Calculations on NaCdAlP2 (P2/m) with DFT (r2SCAN) yield a bulk modulus B of 47 GPa.
Calculations on RuNdAsO (P4/nmm, tetragonal) with DFT (r2SCAN) yield a bulk modulus B of 109 GPa.
Calculations on Sn2Zn2ScY (P6_3/mmc, hexagonal) with DFT (r2SCAN) yield a bulk modulus B of 73 GPa.
Calculations on PbCa2 (Pnma, orthorhombic) with r2SCAN+rVV10 yield a bulk modulus B of 31 GPa.
With DFT (r2SCAN), we obtain for ZnPa2C2 (I4/mmm, tetragonal) a bulk modulus B of 153 GPa.
With PET-MAD-S 1.6 (machine-learned potential), we obtain for HgCu2SiSe2Te2 (Fmm2, orthorhombic) a bulk modulus B of 57 GPa.
With DFT (r2SCAN), we obtain for PtPd3Sc4 (R-3m, rhombohedral) a bulk modulus B of 129 GPa.
With DFT (r2SCAN), we obtain for pentlandite-type Co9Se8 a bulk modulus B of 52 GPa.
With DFT (r2SCAN), we obtain for Ti16Li7N24 (Pmmm, orthorhombic) a bulk modulus B of 215 GPa.
With DFT (r2SCAN), we obtain for Ga2In2AsP3 (C2, monoclinic) a bulk modulus B of 74 GPa.
Calculations on Zn17ZrLa (R3m, rhombohedral) with DFT (r2SCAN) yield a bulk modulus B of 99 GPa.
With r2SCAN+rVV10, we obtain for CdAg2SiTeSe3 (Cm, monoclinic) a bulk modulus B of 48 GPa.
With DFT (r2SCAN), we obtain for Cu3CaP2 (C2/m, monoclinic) a bulk modulus B of 101 GPa.
Calculations on C4H12Si (Pnma) with r2SCAN+rVV10 yield a bulk modulus B of 6 GPa.
With rVV10, we obtain for CaThBr6 (C2/m) a bulk modulus B of 19 GPa.
Calculations on MnCuCs2Se2S2 (Fdd2, orthorhombic) with DFT (r2SCAN) yield a bulk modulus B of 18 GPa.
With DFT (r2SCAN), we obtain for AgK2Sb (Cmcm, orthorhombic) a bulk modulus B of 19 GPa.
Calculations on Al8Mn4Nd (I4/mmm, tetragonal) with DFT (r2SCAN) yield a bulk modulus B of 93 GPa.
With DFT (r2SCAN), we obtain for Mg4CaBa3 (P4/mmm, tetragonal) a bulk modulus B of 18 GPa.
Calculations on Ga2SeTe2 (Cc, monoclinic) with DFT-PBEsol yield a bulk modulus B of 27 GPa. Experimentally, Ga2SeTe2 (defect zincblende, aperiodic 2D vacancy structures, F-43m) has a bulk modulus of 38 GPa (powder, 300 K, high-pressure X-ray diffraction in diamond anvil cell).
With DFT (r2SCAN), we obtain for Mg3IrO6 (Ia-3) a bulk modulus B of 149 GPa.
Calculations on TiVIrAl (F-43m) with DFT (r2SCAN) yield a bulk modulus B of 193 GPa.
Calculations on SnAl3Ca4 (Pmm2, orthorhombic) with DFT (r2SCAN) yield a bulk modulus B of 38 GPa.
With DFT (r2SCAN), we obtain for chalcopyrite GaCuSe2 a bulk modulus B of 70 GPa. In experiments on GaCuSe2 (I-42d), the bulk modulus is 71 GPa (chalcopyrite).
Calculations on AgNi2VS4 (P-42m) with DFT (r2SCAN) yield a bulk modulus B of 40 GPa.
Calculations on C11H14N2O5 (P2_1, monoclinic) with r2SCAN+rVV10 yield a bulk modulus B of 12 GPa.
With DFT (r2SCAN), we obtain for tetragonal TiPbO3 a bulk modulus B of 73 GPa. In the lab, it shows a bulk modulus of 88 GPa (tetragonal perovskite, single crystal, Brillouin light scattering).
With PET-OMAD-S (machine-learned potential), we obtain for SnPdV6 (P3, trigonal) a bulk modulus B of 181 GPa.
With DFT (r2SCAN), we obtain for Ca3Ag2In (Cmmm) a bulk modulus B of 40 GPa.
With DFT (r2SCAN), we obtain for Au2Ag2CaBa (P-3m1, trigonal) a bulk modulus B of 53 GPa.
With DFT (r2SCAN), we obtain for MgGeN2 (I-42d) a bulk modulus B of 164 GPa.
Calculations on C3H4BN2Cl3 (P-1) with r2SCAN+rVV10 yield a bulk modulus B of 14 GPa.